Simulation summary

Calculations on Li2TiBr6 (P-31m) with r2SCAN+rVV10 yield a heat of formation of -1.51 eV/atom.
Calculations on tetragonal ordered Mg$_{0.5}$Cd$_{0.25}$Zn$_{0.25}$O (#99) with DFT-PBEsol yield a computed min. direct gap of 2.090 eV.
With WC, we obtain for AlB2-type TiB$_{2}$ a density of states within about 0.2 eV of the Fermi energy of 0.131 states/eV per atom.
Calculations on orthorhombic InAlS$_{3}$ (#36) with DFT-HSE06 yield a computed E$_{g}$ of 3.01 eV.
With DFT-r2SCAN, we obtain for hexagonal PaPtCd (#189) a magnetization M of 0.00 μ_B/atom.
With DFT-HSE06, we obtain for rocksalt SrTe (#225) a computed E$_{g}$ of 2.44 eV. In the lab, it shows a smallest direct gap of 3.6 eV (optical spectroscopy).
Calculations on TiVAs (I4/mmm) (double counting: fixed, kelvin: 600) with PBEsol+DMFT at 600 K with a fixed double counting, paramagnetic yield a paramagnetic DMFT band gap of 0.0 eV, a m*/m$_{band}$ (DMFT) of 1.3, a DMFT-calculated electronic heat capacity coefficient per f.u. of 6.7 mJ/(mol K²), a largest persistent on-site moment along one axis in the paramagnetic DMFT solution of 0.2 μB and a largest unscreened (instantaneous) local moment along one axis within DMFT of 1.81 μB.
Calculations on orthorhombic AlBr$_{2}$F (#36) with DFT-r2SCAN yield a magnetization M of 0.00 μ_B/atom.